First-principles data

* tetragonal SbScTe (space group P4/nmm), (101) surface plane: r2SCAN+rVV10 work function 4.91 eV
* tetragonal Mn₂Ti₄Y (space group I4/mmm), (001) surface plane: r2SCAN work function 2.59 eV
* MnP-type iridium monosilicide, (010) surface plane: LDA work function 5.11 eV; vs experimental value: IrSi (Pnma): work function 5.08 eV (photoemission in UHV)
* Pt2GaSn (space group P21/m), (001) surface, ending in Sn over 2 Pt: r2SCAN work function 4.44 eV
* Ru2ZnSn (space group Fm-3m), (311) surface: r2SCAN+rVV10 work function 4.30 eV
* MoNbTe₄, isolated sheet: rSCAN work function 5.11 eV
* In₄LaRu, (001)-cut slab, thickness ≈ 15 Å, indices referred to the ordered cell: MS-PBEl work function 3.24 eV
* Tm5Zn2Te2 (space group Cmce), (100) surface: r2SCAN+rVV10 work function 3.66 eV
* hexagonal Cu₂MgY (space group P6₃/mmc), (101̄1) surface plane, a half-occupied layer of Mg termination above Y: r2SCAN work function 3.01 eV
* rhombohedral Hg₄Te₅Zn (space group R3m), (011̄2) surface plane, a half-occupied layer of Hg termination above Te and Zn: r2SCAN+rVV10 work function 4.21 eV
* tetragonal AgCu (space group P4/nmm), (100) surface plane, 5.7 Å thick film: HSE06 work function 4.18 eV
* orthorhombic Cu₄Ge₄Nd₃ (space group Immm), (001) surface plane, a half-occupied layer of Nd termination above 2 Cu: r2SCAN work function 3.20 eV
* rhombohedral Ag₂AlGaY₄ (space group R3̄m), (0001) surface plane, Y termination above Ga: r2SCAN work function 2.57 eV
* Bi₂In₂Sb₂Te₉, Mg_{Bi} defect in a sheet, 1 of 4 replaced: HSE06 (remark: doubtful) work function 5.37 eV
* hexagonal AsCa (space group P6̄2m), (112̄0) surface plane, Ca termination above 2 Ca and 6 As: r2SCAN+rVV10 work function 1.93 eV
* cubic IrZr (space group Pm3̄m), (100) surface plane, a half-occupied layer of Ir termination above Zr: r2SCAN work function 4.35 eV
* tetragonal CuTi₂ (space group I4/mmm), (103) surface plane, CuTi2 termination above CuTi2: r2SCAN work function 4.24 eV
* orthorhombic PtTe₅ (space group Cmmm), (100) surface plane, 8.2 Å thick film: PBEsol work function 4.72 eV
* cubic Al₇Sr₈ (space group P2₁3), (111) surface plane, 3 Sr termination above 3 Al and 3 Sr: r2SCAN work function 2.89 eV
* tetragonal AsCaIr₂Si (space group P4/nmm), (001) surface plane: r2SCAN work function 5.19 eV
* tetragonal CaO₂Y₂ (space group I4/mmm), (105) surface plane: PBEsol work function 2.98 eV
* hexagonal BaLi₂Pb₃ (space group P6/mmm), (303̄1) surface plane: PBEsol work function 3.43 eV
* C14 MgZn₂, (101̄0) surface plane, Mg₂Zn termination above 2 Zn: r2SCAN work function 3.99 eV
* monoclinic MgO₁₅V₆ (space group Cm), (100) surface plane, O termination above O and Mg: r2SCAN work function 6.14 eV